Within PET-MAD, harmonic, at constant volume, on a structure that the potential relaxed and DFT didn't, Nb5Si2 (P4/mbm) is found to have a harmonic phonon heat capacity at 298 K calculated with a machine-learned potential of 157.5 J/(mol K).
CuK2As (Cmcm) was studied in a learned potential, harmonic, at constant volume, without any electrons' part, on a structure that the potential relaxed and DFT didn't, where its harmonic phonon heat capacity at 298 K calculated with a machine-learned potential equals 96.4 J/(mol K).
SrSb2Se4 (R-3m) was studied in a learned potential, harmonic, at constant volume, without any electrons' part, on a structure that the potential relaxed and DFT didn't, where its harmonic phonon heat capacity at 298 K calculated with a machine-learned potential equals 170.1 J/(mol K).
Within a learned potential, harmonic, at constant volume, on a structure that the potential relaxed and DFT didn't, NaPbMgInSe4 (Imma) is found to have a harmonic phonon heat capacity at 298 K calculated with a machine-learned potential of 192.8 J/(mol K).
MnGeTeO6 (P-31c) was studied in PET-OMat, harmonic, at constant volume, on a structure that the potential relaxed and DFT didn't, where its harmonic phonon heat capacity at 298 K calculated with a machine-learned potential equals 166.5 J/(mol K).
HfAg2CaO4 (Pbcn) was studied in PET-MAD, harmonic, at constant volume, on a structure that the potential relaxed and DFT didn't, where its harmonic phonon heat capacity at 298 K calculated with a machine-learned potential equals 163.2 J/(mol K).
Within PET-MAD, harmonic, at constant volume, on a structure that the potential relaxed and DFT didn't, PdIr2Ge (Cm) is found to have a harmonic phonon heat capacity at 298 K calculated with a machine-learned potential of 95.6 J/(mol K).
Experimentally, CsClO4 (Pnma) has a heat capacity of 108.3 J/(mol K) (298.15 K, evaluated compilation). cesium perchlorate (CsClO4) (Pnma) was studied in a learned potential, harmonic, at constant volume, on a structure that the potential relaxed and DFT didn't, where its harmonic phonon heat capacity at 298 K calculated with a machine-learned potential equals 102.0 J/(mol K).
Within a learned potential, harmonic, at constant volume, without any electrons' part, on a structure that the potential relaxed and DFT didn't, SnHfO3 (Pbam) is found to have a harmonic phonon heat capacity at 298 K calculated with a machine-learned potential of 102.5 J/(mol K).
Within PET-MAD, harmonic, at constant volume, on a structure that the potential relaxed and DFT didn't, In10Ni3 (R-3m) is found to have a harmonic phonon heat capacity at 298 K calculated with a machine-learned potential of 315 J/(mol K).
ScMg2Au3 (P-3m1) was studied in a learned potential, harmonic, at constant volume, without any electrons' part, on a structure that the potential relaxed and DFT didn't, where its harmonic phonon heat capacity at 298 K calculated with a machine-learned potential equals 142.2 J/(mol K).
Ni3MoO6 (P21/c) was studied in PET-OMat, harmonic, at constant volume, on a structure that the potential relaxed and DFT didn't, where its harmonic phonon heat capacity at 298 K calculated with a machine-learned potential equals 194 J/(mol K).
Ga2MoSi (C2/c) was studied in PET-MAD, harmonic, at constant volume, on a structure that the potential relaxed and DFT didn't, where its harmonic phonon heat capacity at 298 K calculated with a machine-learned potential equals 90.8 J/(mol K).
Ag2Mg2SiO5 (Ama2) was studied in PET-MAD, harmonic, at constant volume, on a structure that the potential relaxed and DFT didn't, where its harmonic phonon heat capacity at 298 K calculated with a machine-learned potential equals 185 J/(mol K).
Al2PdBaO5 (C2) was studied in PET-MAD, harmonic, at constant volume, on a structure that the potential relaxed and DFT didn't, where its harmonic phonon heat capacity at 298 K calculated with a machine-learned potential equals 162.9 J/(mol K).
Within PET-MAD, harmonic, at constant volume, on a structure that the potential relaxed and DFT didn't, Ga2SiO5 (Pnma) is found to have a harmonic phonon heat capacity at 298 K calculated with a machine-learned potential of 136.0 J/(mol K).